DFT results

Calculations on w-AlN ((0001) in-plane biaxial strain of +4.5%, no out-of-plane cell relaxation) with r²SCAN yield a mean electron mass of 0.28 m_e.
Calculations on fluorite-type BaCl<sub>2</sub> with SCAN yield a mean electron mass of 0.95 m_e.
With PBEsol, we obtain for half-Heusler TiPdSn (F-43m) a mean electron mass of 0.86 m_e.
Calculations on AgZn<sub>2</sub>InTe<sub>4</sub> (No. 31) with r²SCAN+rVV10 yield a mean electron mass of 0.11 m_e.
With PBEsol, we obtain for Zr2N2S (P-3m1) (+2% biaxial strain in the (0001) plane, other dimensions held) a mean electron mass of 0.44 m_e.
Calculations on an ultrathin sheet of α-ZrNBr (1L) with LDA yield a mean electron mass of 0.28 m_e.
Calculations on zinc-blende ZnSe (No. 216) with PBEsol yield a mean electron mass of 0.09 m_e. Experimentally, ZnSe (F-43m) has an electron mass of 0.14 m_e (zincblende).
Calculations on LuTeCl (No. 63) with r²SCAN yield a mean electron mass of 0.70 m_e.
With PBE+D3(BJ), we obtain for H<sub>2</sub>CdO<sub>2</sub> (No. 164) ((0001) in-plane biaxial strain of -2.4%) a mean electron mass of 0.32 m_e.
With LDA, we obtain for an ultrathin sheet of β-InSe (No. 194) (1L) a mean electron mass of 0.17 m_e.
Calculations on rock-salt CsBr with r²SCAN yield a mean electron mass of 0.37 m_e.
With PBE, we obtain for zinc-blende GaAs (F-43m) a mean electron mass of 0.03 m_e. Experiment gives it an electron mass of 0.068 m_e (zincblende).
Calculations on zinc-blende CdTe (F-43m) (at 4 GPa) with PW91 yield a mean electron mass of 0.07 m_e. Experiment gives CdTe (F-43m) at ambient pressure an electron mass of 0.096 m_e.
With GLLB-SC, we obtain for ZnSiN<sub>2</sub> (No. 156) a mean electron mass of 0.27 m_e.
Calculations on zinc-blende ZnO with WC yield a mean electron mass of 0.12 m_e. In experiments on ZnO (wurtzite, P63mc), the electron mass is 0.29 m_e (polaron mass, cyclotron resonance).
Calculations on KMgP (No. 129) with LDA yield a mean electron mass of 0.18 m_e.
Calculations on Ba<sub>2</sub>ZrSnO<sub>6</sub> (No. 123) with r²SCAN yield a mean electron mass of 0.40 m_e.
Calculations on WMoS<sub>2</sub>Se<sub>2</sub> (No. 187) with r²SCAN yield a mean electron mass of 0.50 m_e.
Calculations on Pb<sub>2</sub>MoWO<sub>8</sub> (No. 82) with LDA yield a mean electron mass of 0.99 m_e.
Calculations on AlBN<sub>2</sub> (No. 156) with WC yield a mean electron mass of 0.49 m_e.
With PBE, we obtain for Ba4Cu2O3S3 (Cm) (remark: doubtful: the gap is so narrow that the bands may be inverted) a mean electron mass of 0.40 m_e.
Calculations on MgSn<sub>5</sub>O<sub>6</sub> (No. 8) (uniaxially strained by +1.6% along [010]) with r²SCAN (remark: doubtful) yield a mean electron mass of 0.38 m_e.
Calculations on InS (No. 12) (lattice parameters set to InSe values) with PBE+D3(BJ) yield a mean electron mass of 0.31 m_e. When unstrained InS (orthorhombic, Pnnm) is measured, the electron mass is 0.4 m_e.
With r²SCAN, we obtain for TiGeSi<sub>2</sub>O<sub>8</sub> (No. 71) ((100) in-plane biaxial strain of -2%) a mean electron mass of 1.15 m_e.